First-principles data

Formula & Space group & Case & Theory & Remark & Calculated band gap E_g [eV] & experimental value \\
\hline
Li2NH14B3 & Pnma, orthorhombic & - & DFT-HSE06 & - & 7.83 & - \\
Cs2Cu2HfSe4 (cesium copper hafnium selenide) & P2, monoclinic & ordering with C222 symmetry, 100% of pairs unlike & DFT-PBEsol & doubtful: it relaxed to a cell whose proportions differ from the given one's by over 8% & 1.70 & - \\
In2Mg2Se3Te2 & P-3m1, trigonal & - & DFT (LDA) & - & 1.06 & - \\
AgBSe2 & C2/c, monoclinic & - & DFT-HSE06 & - & 1.93 & - \\
ZrK2Br4Cl2 & C2/m, monoclinic & - & r2SCAN+rVV10 & - & 3.12 & - \\
Cs4MgCdSi2 (cesium magnesium cadmium silicide) & C2/m, monoclinic & - & PBEsol0 & - & 1.33 & - \\
TiP4O12 & Pbcn, orthorhombic & - & DFT-HSE06 & - & 4.62 & - \\
YTeBr & Pmmn, orthorhombic & - & rVV10 & - & 1.21 & - \\
NaTiO2 (sodium titanium oxide) & C2/m, monoclinic & - & DFT-HSE06 & - & 2.26 & - \\
InTaO3 (indium tantalum oxide) & Fd-3m, cubic & - & TASK & - & 0.00 & - \\
Tl2PbMnCl6 (thallium lead manganese chloride) & P-1, triclinic & - & DFT-HSE06 & - & 4.10 & - \\
BaNi4O8 (barium nickel oxide) & R-3m, rhombohedral & - & DFT-HSE06 & doubtful & 1.35 & - \\
SnZrSrRaO6 & F-43m, cubic & - & DFT-r2SCAN & - & 4.84 & - \\
AuPdAgSiSe4 & Iba2, orthorhombic & - & rev-vdW-DF2 & - & 0.62 & - \\
BaPbAu2As2 & P-3m1 & +0.8% biaxial strain in the (11-20) plane & MVS & - & 0.00 & - \\
intermetallic V4WRu & P4/mmm, tetragonal & - & DFT-r2SCAN & - & 0.00 & - \\
NaSrAs & P-62m & - & DFT-HSE06 & - & 1.61 & - \\
NiSi & Pmmn & - & LAK & - & 0.00 & NiSi (Pnma): band gap 0 eV (a metal, no gap) \\
KCuVCl5 (potassium copper vanadium chloride) & C2/c, monoclinic & - & r2SCAN+U & - & 0.27 & - \\
HgSnS3 & P21/m & - & HSE06+D3 & - & 1.34 & - \\
Sr2NiAs3 (strontium nickel arsenide) & Fmmm, orthorhombic & - & DFT-r2SCAN & - & 0.00 & - \\
ZnSb2 (zinc antimonide) & P21/c, monoclinic & (001) face, 8.6 Å slab & DFT-HSE06 & - & 1.17 & - \\
KCuTe4 (potassium copper telluride) & P212121, orthorhombic & - & DFT-HSE06 & - & 1.10 & - \\
BaB2PbO6 & R-3, rhombohedral & (10-10)-plane biaxial strain: +1% & DD-r2SCANH & - & 4.78 & - \\
HgMgSi2P4 & I-4, tetragonal & - & DFT-HSE06 & - & 2.20 & - \\
SrHfSi2O7 & C2 & - & DFT-HSE06 & - & 6.86 & - \\
intermetallic HfTiFe2 & Fm-3m, cubic & - & DFT-HSE06 & - & 0.00 & - \\
intermetallic Sr2Ag3Au & Fmmm, orthorhombic & - & DFT-r2SCAN & - & 0.00 & - \\
Na3PoS2 & Ibam, orthorhombic & - & DFT-HSE06 & - & 0.00 & - \\
YCuSnTe3 (yttrium copper tin telluride) & Pnma, orthorhombic & - & r2SCAN+rVV10 & - & 0.80 & - \\
Cs3Ce3ThTe8 (cesium cerium thorium telluride) & R-3m, rhombohedral & - & DFT-HSE06 & - & 2.10 & - \\
Sn5Si3 (tin silicide) & Pm, monoclinic & - & r2SCAN+SOC & - & 0.00 & - \\